DFT results

Formula & Symmetry & Case & Functional & Volume per atom [Å^3/atom] & expt. \\
\hline
hexagonal Ag$_2$InAs & P6$_3$/mmc, hexagonal & - & r2SCAN+rVV10 & 21.7 & - \\
rhombohedral Sr$_4$MgGa$_2$ & R$\bar{3}$m, rhombohedral & - & r²SCAN & 34.8 & - \\
rock salt SrO & - & - & HSE & 17.1 & volume = 17.19 Å³/atom (298 K, diffraction) \\
Mn2AlCr3S8 & R-3m & - & r²SCAN & 18.5 & - \\
cubic CuNi$_3$S$_4$ & P$\bar{4}$3m, cubic & - & PET-OMat-S (machine-learned potential) & 16.2 & - \\
triclinic AgMoPO$_4$F$_2$ & P$\bar{1}$, triclinic & - & r2SCAN+rVV10 & 14.7 & - \\
monoclinic Ru$_3$O$_4$ & C2/m, monoclinic & - & r²SCAN & 12.0 & - \\
monoclinic CsAsSe$_3$ & P2$_1$, monoclinic & - & r2SCAN+rVV10 & 33.2 & - \\
orthorhombic TiAl$_3$ & Pmmm, orthorhombic & - & HSE & 16.1 & - \\
tetragonal MnIn$_3$Cl$_5$ & I4/mcm, tetragonal & - & r2SCAN+U+rVV10 & 27.1 & - \\
monoclinic KCr$_3$O$_5$ & C2/m, monoclinic & - & r2SCAN+U & 11.4 & - \\
ScHf2Pt2 & P4/mbm & - & r²SCAN & 19.5 & - \\
monoclinic Y$_2$MgCoO$_6$ & P2$_1$/c, monoclinic & - & r2SCAN+U & 10.7 & - \\
monoclinic Nb$_4$Se$_3$S$_5$ & Cm, monoclinic & - & r2SCAN+D3(BJ) & 20.3 & - \\
tetragonal Zr$_2$CoZn & P4/mmm, tetragonal & - & r²SCAN & 17.5 & - \\
FrYbCl3 & Pm-3m & - & r2SCAN+rVV10 & 31.2 & - \\
triclinic Li$_2$Mn$_3$P$_9$O$_{28}$ & P$\bar{1}$, triclinic & - & r2SCAN+U & 11.3 & - \\
V$_{0.25}$Cr$_{0.75}$B & Cmcm, orthorhombic & substitutionally disordered alloy & r²SCAN & 8.4 & - \\
MnRuIrSn & F-43m & - & r²SCAN & 15.2 & - \\
cubic TaMoMn$_4$ & F$\bar{4}$3m, cubic & - & r²SCAN & 14.1 & - \\
C10H9N3O2 & P21 & - & r2SCAN+rVV10 & 9.3 & volume = 9.95 Å³/atom (298 K, diffraction) \\
CuPt-ordered InGaAs2 & R3m & - & r2SCAN+rVV10 & 25.3 & - \\
monoclinic C$_2$H$_9$N$_4$O$_4$As & Cc, monoclinic & at 1 GPa & r2SCAN+D3(BJ)-ATM & 8.7 & - \\
trigonal FrSc(SeO$_4$)$_2$ & P$\bar{3}$, trigonal & - & r²SCAN & 18.3 & - \\
monoclinic RbNaMoS$_4$ & P2$_1$/m, monoclinic & - & r2SCAN+rVV10 & 27.2 & - \\
tetragonal Pt$_4$FeZn$_3$ & I4/mmm, tetragonal & - & SevenNet-l3i5 (machine-learned potential) & 14.5 & - \\
tetragonal Mg$_5$AgAu$_4$ & P4/mmm, tetragonal & - & r²SCAN & 17.6 & - \\
K2MgNp3O12 & P-1 & - & r2SCAN+U & 17.6 & - \\
monoclinic NiWO$_4$ & P2/c, monoclinic & +2% biaxial strain in the (010) plane & r²SCAN & 10.9 & unstrained NiWO4 (P2/c): volume = 10.65 Å³/atom (diffraction) \\
rhombohedral NaZn$_2$Ta$_2$F$_{15}$ & R$\bar{3}$c, rhombohedral & - & r²SCAN & 14.5 & - \\
orthorhombic CoAl$_2$SO$_8$ & Cmmm, orthorhombic & -1.6% biaxial strain in the (001) plane & HSE & 8.1 & - \\
chalcopyrite CuGaSe2 & I-42d & +0.8% biaxial strain in the (110) plane & r²SCAN & 22.1 & unstrained CuGaSe2 (I-42d): volume = 21.76 Å³/atom (293 K, diffraction) \\